First-principles data

compound & symmetry & system & measured & method & result \\
\hline
MgWN2 & P63/mmc & - & - & PBE & density ρ 9.94 g/cm3; E_hull (compound itself excluded from the hull) -295 meV per atom; E_coh per atom 6.00 eV/atom \\
rutile-type O₂Zr(100) & - & 4.9 Å film & O2Zr (phase not stated): surface electron affinity 2.4 eV & PBE & conduction band minimum below the vacuum level 3.3 eV \\
K₂MnSe₂ & Ibam, orthorhombic & - & - & HSE06 & maximum local moment m_max 4.34 Bohr magnetons; magnetization 0.00 T; E(lowest non-FM order) − E(FM) -112 meV per magnetic atom \\
NiRhRu₂ & P3m1, trigonal & - & - & PBEsol & lowest q = 0 optical phonon frequency ν_opt (minus sign if imaginary) 119.0 cm^-1; 300 K lattice-scattering resistivity in the basal plane 11.25 μΩ·cm; c-axis resistivity due to electron-phonon scattering at room temperature 13.92 μΩ·cm; electron-phonon coupling parameter 0.448; mean free path of electrons at room temperature 5.296 nm \\
CuScO₂ grown at 1100 °C (anion share 0.7, Cu share 0.5) with Mg at a doping level of 10^20.2 cm⁻³ & - & - & - & HSE06 defect energies in mass-action equilibrium & base-10 logarithm of the hole concentration per cm³ 19.30; log10 of the number of compensating elementary charges per cm³ 17.8; thermodynamic supersaturation 0.0591 eV \\
BiLuSe₃ & P2₁/m, monoclinic & - & - & HSE06 & computed smallest direct gap 2.37 eV \\
H₂KPd & Cmcm, orthorhombic & - & - & r²SCAN & formation energy from the elements 0.0 eV/atom \\
rock-salt FNa & - & +1% biaxial strain in the (001) plane, other dimensions held & - & PET-MAD-S 1.6+D3(BJ) (machine-learned potential) & energy relative to the unstrained structure 1.079 meV per atom; mean in-plane stress σ∥ (positive = tensile) 1.401 GPa \\
KNO₅Ti₃ & Cmcm, orthorhombic & - & - & r²SCAN & electronic dielectric constant 4.91 \\
O₂Sr & Immm, orthorhombic & - & O2Sr (I4/mmm): volume 13.76 Å³/atom (diffraction) & r2SCAN+rVV10 & volume 15 Å³/atom \\
rhombohedral LiNbO₃ & R3c, rhombohedral & - & volume 10.61 Å³/atom (293 K, diffraction) & LAK & volume 11 Å³/atom \\
Cl₄K₂Mg & I4/mmm, tetragonal & - & - & PBEsol & formation energy from the elements -2.0 eV/atom \\